| Compound | Symmetry | System | Theory | Remark | Computed band gap E_g [eV] | experimental value |
|---|---|---|---|---|---|---|
| monoclinic VNbZnO6 | Cm | - | HSE06 hybrid DFT | - | 3.8 | - |
| GaInBP3 | P3m1 | - | HSE06@PBE | - | 0.9 | - |
| cubic boron monoarsenide | - | uniaxial strain ∥ [001]: +1.6% | GFN1-xTB (tight binding) | - | 1.2 | unstrained BAs (cubic (zinc blende), F-43m): band gap = 1.82 eV (single crystal, 300 K, UV-visible absorption) |
| hexagonal MgS (magnesium monosulfide) | P6_3mc | - | BLYP | - | 3.6 | - |
| NaBO2 | Cmc21 | - | HSE06 hybrid DFT | - | 6.2 | - |
| BaAu2P4 | Fddd | - | HSE06 hybrid DFT | - | 0.7 | - |
| RbAuBr3 | C2/m | - | HSE06 hybrid DFT | - | 0.8 | - |
| trigonal VBeO2 | P3m1 | - | r2SCAN+U | - | 2.5 | - |
| tetragonal ReOCl3 (rhenium oxide trichloride) | P4_2/mnm | - | r2SCAN meta-GGA | - | 0.0 | - |
| cubic trilithium bismuthide | - | - | GW (G0W0 from PBE) | - | 0.9 | band gap = 0.7 eV (thermal gap) |
| rhombohedral AlInO3 | R3m | -0.5% (0001) biaxial strain | DFT (PBEsol) | - | 2.3 | - |
| triclinic RbCs2As7 | P1 | - | HSE06 hybrid DFT | - | 1.8 | - |
| orthorhombic In3BaI5 | Cmcm | - | HSE06 hybrid DFT | - | 2.2 | - |
| wurtzite zinc monoxide | - | +2% (0001) biaxial strain | DFT (PBEsol) | - | 0.7 | unstrained ZnO (P63mc): band gap = 3.37 eV (powder, 10 K, photoluminescence) |
| orthorhombic FeTaO4 (iron orthotantalate) | Cmmm | - | HSE06 hybrid DFT | not the ground state | 2.6 | - |
| cubic InLiCs2F6 | Fm-3m | - | QSGW | - | 11.7 | - |
| Ta2VNb3C6 | C2/m | - | r2SCAN meta-GGA | - | 0.0 | - |
| monoclinic USrRa2O6 | P2_1/c | - | r2SCAN meta-GGA | - | 2.5 | - |
| monoclinic CdSeO4·H2O | P2_1/c | - | an optimally tuned hybrid with spin-orbit coupling | - | 6.1 | - |
| L12 scandium trialuminide | - | at a pressure of 8 GPa | r2SCAN meta-GGA | - | 0.0 | - |
| rock-salt sodium bromide | - | - | HSEsol | - | 5.3 | band gap = 7.5 eV (rock-salt, approximate) |
| P2OSI6 | P1 | - | HSE06 hybrid DFT | - | 2.1 | - |
| orthorhombic Y2LaC4S | Immm | - | r2SCAN meta-GGA | - | 0.0 | - |
| rhombohedral ordered LiGa0.5Al0.5O2 | R3m | - | HSE06 hybrid DFT | - | 6.6 | - |